Within DFT-r2SCAN, a trigonal Cr2TiCN2(01-11) slab (P-3m1) is found to have a specific surface energy of 2.32 J/m^2.
Within r2SCAN+rVV10, Pm-3m VTc(100) on Fm-3m Cu(111), fit 2 is found to have an ideal work of separation of 3.60 J/m^2, a shortest nearest-neighbour distance across the interface of 2.50 Å and a work function difference (film minus the substrate) of -0.992 eV.
huntite-type ErFe3(BO3)4 (R32) was studied in DFT-HSE06 (remark: 4f moments left out), where its largest absolute integrated magnetization in any Fe atomic sphere equals 4.08 Bohr magnetons.
Within DFT-PBEsol, Ti2RhPtZn2 (P-6m2) is found to have a frequency of the lowest Γ-point optical mode (negative values denote imaginary frequencies) of -41.97 cm-1.
Within DFT-r2SCAN, monoclinic ordered Zr0.5Ti0.5Si0.5Ge0.5 (Pm) is found to have a DOS within ~0.2 eV of EF of 0.348 states/eV per atom.
Ba2UNpS6 (P21/c) was studied in DFT-HSE06, where its calculated VBM–CBM gap equals 1.12 eV.
monoclinic NpICl3 (P2_1/m) was studied in r2SCAN+rVV10, where its conduction-band effective mass equals 14.00 m₀.
In the lab, BaCeCuS3 (orthorhombic Eu2CuS3 type, Pnma) shows a band gap of 1.8 eV (powder, 300 K, UV-vis absorption). Within DFT-HSE06, BaCeCuS3 (Cmcm) is found to have a calculated smallest direct band-gap energy Eg,dir of 2.32 eV.
CsUBr5 (C2/c) was studied in r2SCAN+U, where its U spin moment magnitude (with SOC) equals 1.82 Bohr magnetons.
rhombohedral AlGePo (R-3m) was studied in DFT-r2SCAN, where its minimum anti-site pair energy equals 0.76 eV.
Within Stillinger-Weber (force field), orthorhombic ordered Cd0.25Hg0.5Zn0.25S0.25Te0.75 (Amm2) is found to have a transverse wave speed cT in a polycrystalline solid of 1.544 km s⁻¹ and a θD from the mean sound velocity of 166.7 K.
Within r2SCAN + spin-orbit coupling, positive charge carriers (holes) in cubic Sr2FeH6 (Fm-3m) (remark: The undoped crystal's own electrons and holes change the coefficient by 10 μV/K or more up to 10¹⁸ per cm³ at 900 K, and the second set's often at heavier doping and lower temperature too. Those values hang on the gap, and on giving electrons and holes the same relaxation time. r2SCAN usually makes a gap too narrow. HSE06 gives these bands a gap of 3.68 eV; The holes are so heavy that they may hop rather than move in bands, which the calculation assumes) is found to have a (PF/τ)_max (300 K) of 6.6 ×10¹⁰ W/(m K² s), a (PF/τ)_max (600 K) of 7.9 ×10¹⁰ W/(m K² s) and a (PF/τ)_max (900 K) of 8.0 ×10¹⁰ W/(m K² s).
K2Rb2SeTe (R3m) was studied in r2SCAN+D3(BJ), where its maximum zone-centre vibrational frequency of the computational cell equals 116.9 cm-1.
Within r2SCAN+rVV10, tetragonal Ta3B2(100) on a rhombohedral InGaZnO4(11-20) substrate (remark: this method failed a lab check: work of separation) is found to have an ideal work of separation of 3.05 J/m^2.
In experiments on ZnO (wurtzite, P63mc), the bulk modulus is 143 GPa. trigonal ZnO (P3m1) was studied in DFT-r2SCAN, where its K0 equals 150 GPa.
tetragonal ScNi4As2 (P4_2/mnm) was studied in DFT-r2SCAN, where its electric field gradient Vzz at Sc equals -1.21 ×10²¹ V/m², its asymmetry parameter of the electric field gradient at Sc equals 0.19, its Sc quadrupolar coupling constant CQ (absolute value) equals 6.41 MHz, its highest-frequency Sc NQR line equals 1.37 MHz, its electric field gradient Vzz at Ni equals -1.23 ×10²¹ V/m² and its asymmetry parameter of the electric field gradient at Ni equals 0.12.